I4/mmm Sr3Ti2O7(001) on Pnma InSbS3(001) | r2SCAN+rVV10 | work of separation: 0.31 J/m² | shortest distance across: 2.99 Å | interface dipole: -0.79 eV
CaGeO₅Zr (P-1), (10-2) facet, top layer O, then O and O | r2SCAN | outer atoms move out from slab middle (O): 0.16 Å
AgGaO₂ (Pna2₁) | HSE06 | complexity factor of the electrons in HSE06: 1 | electron mass in HSE06, in the lightest direction: 0.26 mₑ | electron mass in HSE06, in the heaviest direction: 0.31 mₑ | assured complexity factor of the electrons in HSE06: 1 | assured density-of-states mass of the electrons in HSE06: 0.28 mₑ | least vertical distance from the electrons' band to the next, near its edge, in HSE06, up to 5 eV: 3.89 eV
bixbyite O₃Y₂, complex of Y-site Ge and an O self-interstitial | HSE06 (remark: Ge_Y–O_i(-1) is lower with its parts further apart) | net spin moment (charge -1): 0 μB
Br₄K₂Pt (P4/mmm), p-type carriers | HSE06 + spin-orbit coupling | highest power factor over relaxation time (300 K): 5.8 ×10¹⁰ W/(m K² s) | highest power factor over relaxation time (600 K): 11 ×10¹⁰ W/(m K² s) | highest power factor over relaxation time (900 K): 12 ×10¹⁰ W/(m K² s)
Nb₂O₉V₄ (P-3c1), pH: 7 | a Pourbaix diagram (r2SCAN+U, with tabulated energies of ions and oxides) | driving force to decompose in water at pH 7 and 1.23 V: 0.90 eV per atom | share of its atoms other than O and H that dissolve or leave as gas at pH 7 and 1.23 V: 67 %
Mn₃F₈·12H₂O (P-1) | HSE06 | calculated least direct gap: 2.80 eV
ordered PbS₀.₈Se₀.₂ (R3m) | r2SCAN | lowest optical phonon at the zone centre (negative if imaginary): 31.67 cm⁻¹
Sc2AsTe (P63/mmc) | r2SCAN | absorption of a small sphere in water (400 to 700 nm): 13 μm²/μm³ | absorption of a small sphere in water (700 to 1350 nm): 7.5 μm²/μm³
Ru2O3F3 (R-3), 99Ru Mössbauer spectrum | r2SCAN | mean isomer shift against Ru metal: -0.18 mm/s
LaPb₂Pt₂ (P4/nmm) | LAK | calculated band gap: 0.00 eV
Co₂Ga₃Zr₃ (P-62m) | PBEsol | density of states within about 0.2 eV of the Fermi level: 0.570 states/eV per atom
Co20Al3B6 (Fm-3m) | r2SCAN | formation energy: -0.20 eV/atom
In4Se3S (R3m), +0.5% uniaxial strain along [11-20] | HSE06+D3(BJ) | calculated smallest direct gap: 1.212 eV | energy relative to the unstrained cell: 0.135 meV/atom | uniaxial stress, positive in tension: 0.313 GPa
ErAgSn (P63mc) | r2SCAN | elastic constant (C11): 150 GPa | elastic constant (C12): 74.3 GPa | elastic constant (C13): 41.2 GPa | elastic constant (C33): 124 GPa | elastic constant (C44): 53.2 GPa
Cu₂Y₃Zn₄ (C2/m) | r2SCAN | states at the Fermi level per eV per atom of its element (Y 4d): 1.36 | states at the Fermi level per eV per atom of its element (Cu 3d): 0.12 | states at the Fermi level per eV per atom of its element (Zn 3d): 0.012